We ran r2SCAN on Ru3B4 in Immm and found that its average volume per atom is 9 A^3/atom.
When C12H18Cd2Cl4N6Te2 in P-1 is calculated with PET-OMAD-S+D3(BJ) (machine-learned potential), the average volume per atom is 12 A^3/atom.
When LiNi2Si in Fm-3m is calculated with r2SCAN, the average volume per atom is 10 A^3/atom.
We ran r²SCAN+D3(BJ) on CdI2-type hafnium(IV) selenide (-0.8% uniaxial strain along [1-100]) and found that its average volume per atom is 25 A^3/atom.
When CdTiAlGa in Pmmm (1 + 1 superlattice) is calculated with PBEsol, the average volume per atom is 16 A^3/atom.
When Cs2K7 in R-3m is calculated with r2SCAN, the average volume per atom is 91 A^3/atom.
When Ag2CdPbO4 in P2/m is calculated with WC, the average volume per atom is 14 A^3/atom.
We ran r2SCAN on inverse perovskite Pr3InN and found that its average volume per atom is 26 A^3/atom. As measured, Pr3InN (Pm-3m) has a volume of 25.14 Å³/atom (diffraction).
When FrMgBr3 in P63/mmc is calculated with r²SCAN+rVV10, the average volume per atom is 33 A^3/atom.
We ran MACE-MPA-0 (machine-learned potential) on SrAg5 in F-43m and found that its average volume per atom is 22 A^3/atom. Measurements on SrAg5 (P6/mmm) find a volume of 21.47 Å³/atom (diffraction).
When CrB4 (chromium tetraboride) in Immm (+1.6% uniaxial strain along [100]) is calculated with MACE-MPA-0 (machine-learned potential), the average volume per atom is 8 A^3/atom. When unstrained CrB4 (Immm) is measured, the volume is 7.48 Å³/atom (293 K, diffraction).
We ran HSE06 on Cs2KH6N3 in Cm and found that its average volume per atom is 18 A^3/atom.
When TaWB in P4/mbm is calculated with PBEsol, the average volume per atom is 13 A^3/atom.
When Tl2CaCdCl6 in P4mm is calculated with r²SCAN+rVV10, the average volume per atom is 29 A^3/atom.
We ran HSE06 on ZnCdSn2Sb4 in I-4 and found that its average volume per atom is 33 A^3/atom.
We ran HSE06 on manganese aluminium boride MAB phase (+2.4% biaxial strain in the (001) plane) and found that its average volume per atom is 9 A^3/atom. Experimentally, unstrained Mn2AlB2 (Cmmm) has a volume of 9.35 Å³/atom (diffraction).
When K2CuF8 in C2/m is calculated with r2SCAN, the average volume per atom is 15 A^3/atom.
We ran r²SCAN+rVV10 on CrV2Te6 in C2/m and found that its average volume per atom is 26 A^3/atom.
We ran r2SCAN on L12 trinickel aluminide (no spin) and found that its average volume per atom is 11 A^3/atom.
We ran BEEF-vdW on Mg2In2S3Te2 in P-3m1 and found that its average volume per atom is 28 A^3/atom.
When tetragonal strontium tungsten oxide is calculated with PBEsol, the average volume per atom is 14 A^3/atom.
We ran r2SCAN on SrCa2Zn2Ga2 in R-3m and found that its average volume per atom is 26 A^3/atom.
We ran r2SCAN on YPtZn in P-62m and found that its average volume per atom is 19 A^3/atom.
We ran PBEsol on La3SbBiAs in C2/c (at 1.5 GPa) and found that its average volume per atom is 32 A^3/atom.
When LaRh3Pt2 in P6/mmm is calculated with r2SCAN, the average volume per atom is 18 A^3/atom.
When CaPt3Ga4 in P4/mmm is calculated with r2SCAN, the average volume per atom is 18 A^3/atom.
When Ba2Pd6GaAs in R-3m (-1.5% uniaxial strain along [0001]) is calculated with PBEsol, the average volume per atom is 21 A^3/atom.
We ran r²SCAN+rVV10 on Rb2InPuCl6 in P21/c and found that its average volume per atom is 33 A^3/atom.
When Fe4Co8Ga3Ge in R-3m is calculated with r2SCAN, the average volume per atom is 11 A^3/atom.
We ran PBEsol on YSc3Ag4 in Im-3m and found that its average volume per atom is 20 A^3/atom.
When B2 cadmium(II) oxide is calculated with PBEsol, the average volume per atom is 12 A^3/atom. As measured, CdO (Fm-3m) has a volume of 12.94 Å³/atom (diffraction).
We ran PBEsol on RbCl (rubidium chloride) in R3m and found that its average volume per atom is 35 A^3/atom. When RbCl (Fm-3m) is measured, the volume is 35.60 Å³/atom (diffraction).